Calculated properties

With r²SCAN, we obtain for Ba4OF6 (P42/nmc) (at 300 K) a median MFP of heat-carrying phonons of 54 nm, a κ-weighted median phonon speed of 2.0 km/s and a median relaxation time τ of the heat carriers of 20 ps. With r²SCAN, we obtain for sodium lutetium fluoride (No. 143) (temperature: 300) a largest principal value of the r2SCAN BTE lattice thermal conductivity tensor at 300 K of 2.65 W/m·K, an isotopically pure average lattice thermal conductivity at 300 K (r2SCAN, BTE) of 2.21 W/m·K, a four-phonon contribution to the total scattering rate of heat-carrying phonons at 300 K (BTE, r2SCAN) of 6.0 %, a κ-weighted median phonon MFP (r2SCAN, BTE, 300 K) of 24.2 nm, a κph,a (300 K, r2SCAN BTE) of 1.99 W/m·K and a κph(300 K) parallel to b from the Peierls–Boltzmann equation at the r²SCAN level of 1.99 W/m·K. Calculations on wolframite NiWO4(120) deposited on cubic HfO2(110) with r2SCAN+rVV10 yield a work of separation (WoS) of 1.81 J m-2, a d_min (film–substrate) of 1.91 Å and an interface dipole (ID) of 1.49 eV. With r2SCAN+rVV10, we obtain for Ca2TeI2 (No. 166) a minimum Ca–I interatomic distance of 3.13 Å and a minimum Ca–Te interatomic distance of 3.18 Å. With r²SCAN, we obtain for VFe4AlSi2 (R-3m) an ab-plane hole mass of 0.69 m_e and a hole effective mass along the c axis of 0.72 m_e. With rev-vdW-DF2, we obtain for the zirconium tantalum platinum selenide ZrTa2Pt2Se10 (No. 156) a D(E) averaged from about 0.4 eV below to about 0.4 eV above EF of 0.322 states/eV per atom. With HSEsol, we obtain for PS2 (No. 102) a calculated energy band gap of 0.79 eV. With HSE, we obtain for Mg4Th2NaKP4N2 (No. 99) a calculated energy band gap of 2.05 eV. Calculations on the niobium ruthenium oxide NbRuO4 (No. 65) with r²SCAN yield a mass per unit volume of 6.386 g/cc, an average distance from each atom to its closest neighbor of 1.999 Å, a unit cell dimension a of 6.505 Å, a lattice parameter b of 6.604 Å, a unit-cell parameter c of 3.123 Å and an average Nb-site bond length (6 nearest neighbors) of 2.005 Å. Calculations on the cesium indium germanide CsInGe (No. 129) with r²SCAN yield an interband imaginary permittivity ε″ at 3 eV of 14 and an interband imaginary permittivity ε″ at 5 eV of 4.5. With r²SCAN, we obtain for the chromium manganese iridium nitride Cr2MnIrN (No. 25) a n(Cr 3d) per atom summed over filled states of 4.8, a barycentre of the filled part of the Cr 3d band referenced to the Fermi energy of -2.21 eV, a n(Mn 3d) per atom summed over filled states of 5.5, a barycentre of the filled part of the Mn 3d band referenced to the Fermi energy of -2.88 eV, a n(Ir 5d) per atom summed over filled states of 8.2 and a barycentre of the filled part of the Ir 5d band referenced to the Fermi energy of -2.48 eV. Calculations on the Y-Co compound YCo3 (No. 63) with r²SCAN yield a total magnetic moment per atom of 1.05 Bohr magnetons per atom. When YCo3 (R-3m) is measured, the net moment is 0.45 μB/atom (by vibrating-sample magnetometry, on a powder).